BaRu2Sb2 (Fmmm) by PBEsol+DMFT -> electronic heat capacity coefficient 4.550 mJ/(mol K²)
Y2Sc2CBr4Cl (C2/m) by r2SCAN+rVV10 -> convex hull distance ΔE_hull 19 meV per atom, cohesive energy E_c 4.94 eV per atom, total density of states (TDOS) at E_F 0.35 per eV per atom, unrenormalised electronic heat capacity coefficient 8.3 mJ/(mol K²), density 4.47 g cm⁻³
SrAgZn2Sn (Imm2) by r2SCAN -> convex hull distance ΔE_hull 78 meV per atom, cohesive energy E_c 2.49 eV per atom, total density of states (TDOS) at E_F 0.37 per eV per atom, unrenormalised electronic heat capacity coefficient 4.30 mJ/(mol K²), density 6.48 g cm⁻³, DFT+SOC formation energy -0.317 eV per atom
EuAu2 (Imma) by r2SCAN -> convex hull distance ΔE_hull 0.0 meV per atom, cohesive energy E_c 3.83 eV per atom, total density of states (TDOS) at E_F 0.42 per eV per atom, unrenormalised electronic heat capacity coefficient 2.94 mJ/(mol K²), density 12.83 g cm⁻³, DFT+SOC formation energy -0.826 eV per atom
Hf2VS2Se4 (P3m1) by PBEsol+DMFT -> electronic heat capacity coefficient 50.382 mJ/(mol K²)
Mg2Rh4SnGe (P4/mmm) by r2SCAN -> convex hull distance ΔE_hull 9 meV per atom, cohesive energy E_c 4.68 eV per atom, total density of states (TDOS) at E_F 0.39 per eV per atom, unrenormalised electronic heat capacity coefficient 7.28 mJ/(mol K²), density 9.21 g cm⁻³, DFT+SOC formation energy -0.640 eV per atom
ScCo2B2 (I4/mmm) by r2SCAN, harmonic -> r2SCAN ratio of the top to the bottom of the first phonon gap (1 if gapless) 1.06, zero-point energy (ZPE) calculated with r2SCAN 66.2 meV per atom, DFT (r2SCAN) vibrational entropy at T = 298 K 86.5 J/(mol K)
Hf3Co2Zn (P4/mmm) by r2SCAN -> convex hull distance ΔE_hull 15 meV per atom, cohesive energy E_c 5.34 eV per atom, total density of states (TDOS) at E_F 0.35 per eV per atom, unrenormalised electronic heat capacity coefficient 4.98 mJ/(mol K²), density 12.03 g cm⁻³, DFT+SOC formation energy -0.348 eV per atom
ScMo3 (Immm) by r2SCAN -> convex hull distance ΔE_hull 95 meV per atom, cohesive energy E_c 5.13 eV per atom, total density of states (TDOS) at E_F 0.95 per eV per atom, unrenormalised electronic heat capacity coefficient 8.92 mJ/(mol K²), density 8.31 g cm⁻³
Ti2Rh6B (Fm-3m) by PBEsol+DMFT -> electronic heat capacity coefficient 15.075 mJ/(mol K²)
BaIn2O4 (Fd-3m) by r2SCAN, harmonic -> r2SCAN ratio of the top to the bottom of the first phonon gap (1 if gapless) 1.05, zero-point energy (ZPE) calculated with r2SCAN 51.7 meV per atom, DFT (r2SCAN) vibrational entropy at T = 298 K 174.3 J/(mol K)
Zr3NbCN2 (Imm2) by PBEsol+DMFT -> electronic heat capacity coefficient 7.686 mJ/(mol K²)
Ba2SrCaPt (P4/mmm) by r2SCAN -> convex hull distance ΔE_hull 67 meV per atom, cohesive energy E_c 3.15 eV per atom, total density of states (TDOS) at E_F 0.66 per eV per atom, unrenormalised electronic heat capacity coefficient 7.75 mJ/(mol K²), density 4.18 g cm⁻³, DFT+SOC formation energy -0.395 eV per atom
HfNb2C2 (R-3m) by PBEsol+DMFT -> electronic heat capacity coefficient 3.420 mJ/(mol K²)
Ag2SbTe (Amm2) by r2SCAN -> convex hull distance ΔE_hull 139 meV per atom, cohesive energy E_c 2.58 eV per atom, total density of states (TDOS) at E_F 0.34 per eV per atom, unrenormalised electronic heat capacity coefficient 3.20 mJ/(mol K²), density 8.05 g cm⁻³, DFT+SOC formation energy 0.063 eV per atom
Zn-substituted Au4Al (3 of 16 Au sites) by r2SCAN -> relative volume of formation -1.37 %, formation energy -0.253 eV/atom, reaction energy for formation from competing phases 0.012 eV/atom
CrIr5 (P-62m) by PBEsol+DMFT -> electronic heat capacity coefficient 11.982 mJ/(mol K²)
Rh12Ir3Cu (P4/mmm) by r2SCAN -> convex hull distance ΔE_hull 25 meV per atom, cohesive energy E_c 5.65 eV per atom, total density of states (TDOS) at E_F 1.14 per eV per atom, unrenormalised electronic heat capacity coefficient 43.0 mJ/(mol K²), density 14.2 g cm⁻³, DFT+SOC formation energy 0.000 eV per atom
YPdSi3 (P2/m) by r2SCAN -> convex hull distance ΔE_hull 42 meV per atom, cohesive energy E_c 5.12 eV per atom, total density of states (TDOS) at E_F 0.21 per eV per atom, unrenormalised electronic heat capacity coefficient 2.50 mJ/(mol K²), density 5.21 g cm⁻³
PdPt3Ge2 (Pmc21) by r2SCAN -> convex hull distance ΔE_hull 35 meV per atom, cohesive energy E_c 5.24 eV per atom, total density of states (TDOS) at E_F 0.17 per eV per atom, unrenormalised electronic heat capacity coefficient 2.40 mJ/(mol K²), density 14.9 g cm⁻³, DFT+SOC formation energy -0.390 eV per atom
Mg5Au2Zn (Pbam) by r2SCAN -> convex hull distance ΔE_hull 60 meV per atom, cohesive energy E_c 2.48 eV per atom, total density of states (TDOS) at E_F 0.29 per eV per atom, unrenormalised electronic heat capacity coefficient 5.44 mJ/(mol K²), density 6.61 g cm⁻³, DFT+SOC formation energy -0.375 eV per atom
YCoGe (P4/nmm) by r2SCAN -> convex hull distance ΔE_hull 7 meV per atom, cohesive energy E_c 4.89 eV per atom, total density of states (TDOS) at E_F 0.32 per eV per atom, unrenormalised electronic heat capacity coefficient 2.28 mJ/(mol K²), density 6.56 g cm⁻³; vs experiment: YCoGe (Pnma): Sommerfeld coefficient = 6.6 mJ/(mol K²) (below 10 K, from the specific heat, on a single crystal)
Sr2CuGa (P21/m) by r2SCAN -> convex hull distance ΔE_hull 37 meV per atom, cohesive energy E_c 2.84 eV per atom, total density of states (TDOS) at E_F 0.50 per eV per atom, unrenormalised electronic heat capacity coefficient 4.72 mJ/(mol K²), density 4.32 g cm⁻³
AgMgF3 (Pnma) by r2SCAN -> C_V at 50 K 28.0 J/(mol K), C_V at 100 K 58.5 J/(mol K), C_V at 200 K 93.5 J/(mol K), C_V at 298 K 108.0 J/(mol K), C_V at 600 K 120.0 J/(mol K), C_V at 1000 K 123.0 J/(mol K)